## TbP4HO12 (P21/c, 72 atoms per cell, 293 K, diffraction)
Experimental results
unit cell volume: 920.9 Å³

## LiUAsH8O10 (P4/n, 42 atoms per cell, diffraction)
Experimental results
unit cell volume: 462.9 Å³

## MoIr (Pmma, Z = 2, diffraction)
Experimental results
unit cell volume: 58.55 Å³

## UTe3Pb2O11 (P21/c, Z = 4, diffraction)
Experimental results
unit cell volume: 1084 Å³

## V2Zn4O9 (P21, 60 atoms per cell, diffraction)
Experimental results
unit cell volume: 730.5 Å³

## SrCN2 (Pnma, Z = 4, single crystal, single-crystal X-ray diffraction)
Experimental results
unit cell volume: 265 Å³

## YSb (Fm-3m, 8 atoms per cell, single crystal, 293 K, single-crystal X-ray diffraction)
Experimental results
unit cell volume: 234.3 Å³

## Co2SeO3F2 (Pnma, Z = 4, 293 K, diffraction)
Experimental results
unit cell volume: 389.2 Å³

## PuAl3 (hexagonal, P63/mmc, 24 atoms per cell)
Experimental results
unit cell volume: 478 Å³

## Sc4C3 (I-43d, Z = 4)
Experimental results
unit cell volume: 374.3 Å³

## Ba3Si4 (P42/mnm, 28 atoms per cell)
Experimental results
unit cell volume: 859.6 Å³

## U2Pt2In (tetragonal Zr3Al2-type, P42/mnm, 20 atoms per cell, single crystal, x-ray diffraction)
Experimental results
unit cell volume: 436.3 Å³

## CaCu2Ge2 (ThCr2Si2 type, I4/mmm, Z = 2)
Experimental results
unit cell volume: 175.3 Å³

## Cs3AuO (P63/mmc, 10 atoms per cell, diffraction)
Experimental results
unit cell volume: 374.9 Å³

## Tl2S (R3, hexagonal axes, 81 atoms per cell, diffraction)
Experimental results
unit cell volume: 2342 Å³

## USb (Fm-3m, Z = 4)
Experimental results
unit cell volume: 239.4 Å³

## Hf3SnC2 (P63/mmc, 12 atoms per cell, polycrystal)
Experimental results
unit cell volume: 186.8 Å³

## CsCdBr3 (P63mc, 10 atoms per cell, 293 K, diffraction)
Experimental results
unit cell volume: 348.7 Å³

## Al4Bi2O9 (Pbam, 30 atoms per cell, diffraction)
Experimental results
unit cell volume: 356.2 Å³

## Fe2Ti (MgZn2 type (C14), P63/mmc, 12 atoms per cell, 37 at.% Ti)
Experimental results
unit cell volume: 157.3 Å³

## C6H5O2S (P-1, 28 atoms per cell, 296 K, diffraction)
Experimental results
unit cell volume: 303.5 Å³

## Cs4Mn2PdF12 (I41/amd, Z = 4, diffraction)
Experimental results
unit cell volume: 1417 Å³

## La3S4 (I-43d, Z = 4, diffraction)
Experimental results
unit cell volume: 658.5 Å³

## CsSn2Br5 (I4/mcm, 32 atoms per cell, diffraction)
Experimental results
unit cell volume: 1100 Å³

## KCd13 (Fm-3c, Z = 8, X-ray powder diffraction)
Experimental results
unit cell volume: 2630 Å³

## VTe (P63/mmc, 4 atoms per cell, diffraction)
Experimental results
unit cell volume: 82.44 Å³

## CeWBrO4 (Pc, 28 atoms per cell, 296 K, diffraction)
Experimental results
unit cell volume: 464.5 Å³

## Cs4Re6S13 (C2/c, 92 atoms per cell, diffraction)
Experimental results
unit cell volume: 2326 Å³

## Gd2Pt2O7 (Fd-3m, Z = 8, 300 K, powder XRD)
Experimental results
unit cell volume: 1081 Å³

## Sr3MgNb2O9 (P-3m1, 15 atoms per cell, powder X-ray diffraction)
Experimental results
unit cell volume: 194 Å³

## NaH (Fm-3m, 8 atoms per cell, 298 K, synchrotron powder diffraction)
Experimental results
unit cell volume: 116.4 Å³

## Tm2Ni12P7 (P-6, Z = 1, single crystal, single-crystal X-ray diffraction)
Experimental results
unit cell volume: 260.3 Å³